Cr₂LiSe₆Ti [P-3m1, no. 164] / r2SCAN+rVV10 / net magnetic moment 0.00 μB per atom
Nb₂O₃Ti [P4/mmm, no. 123] / DFT (r2SCAN) / bulk modulus 250 GPa
Cs₂S₄Zn₃ [Ibam, no. 72], (123) slab / DFT (r2SCAN) / surface energy 0.32 J/m²
BPd₂ [Pnnm, no. 58], (100) plane strained biaxially by -3.6%, remaining dimensions unchanged / hybrid DFT (HSE06) / lowest optical phonon at the zone centre (negative if imaginary) 119.8 cm⁻¹
Ni₅Pt₇ [C2, no. 5] / DFT (r2SCAN) / nearest neighbours (Pt–Pt) 2.59 Å / nearest neighbours (Ni–Pt) 2.60 Å
Ag₄SSeSi₂Te₆Zn₂ [P1, no. 1], in the unit cell of Ag₄Cd₂Si₂SeSTe₆ / PBE0 (remark: doubtful) / calculated band gap 1.27 eV
inverse Heusler CoFe₂Si / BEEF-vdW / calculated band gap 0.00 eV
CuMoPt₆ [P4/mmm, no. 123] / DFT (r2SCAN) / colour CIELAB (L*) 89 / colour CIELAB (a*) -1 / colour CIELAB (b*) 2 / colour CIELAB (C*) 2
Rb4Ga4Ge19 [P-43n], (211) surface / DFT (r2SCAN) (remark: may be polar) / surface energy 0.79 J/m²
bcc Cs(111) on a hexagonal MoS₂(0001) substrate / r2SCAN+rVV10 / shortest distance across 3.32 Å / interface dipole -2.62 eV
Na₃O₁₄V₅ [P-1, no. 2] / hybrid DFT (HSE06) / calculated least direct gap 3.70 eV
GeSi7C2 [R3m], at 2 GPa / r2SCAN+SOC / volume 16.1 Å³ per atom
MgSn₃Sr₃ [C2/m, no. 12] / DFT (r2SCAN) / nearest neighbours (Mg–Sn) 2.95 Å / nearest neighbours (Sn–Sn) 2.95 Å / nearest neighbours (Sr–Sn) 3.41 Å
Cl₆InScSr [P-31c, no. 163] / r2SCAN+rVV10 / energy above hull 48 meV/atom / cohesive energy 4.12 eV/atom / density 2.79 g/cm³
IrLi₂Sb [F-43m, no. 216] / r2SCAN+rVV10 / bulk modulus 110 GPa
KSb [P2₁/c, no. 14] / r2SCAN0 / formation energy -0.62 eV per atom [experimental value: formation enthalpy -83 kJ/mol (298 K, thermochemical tables)]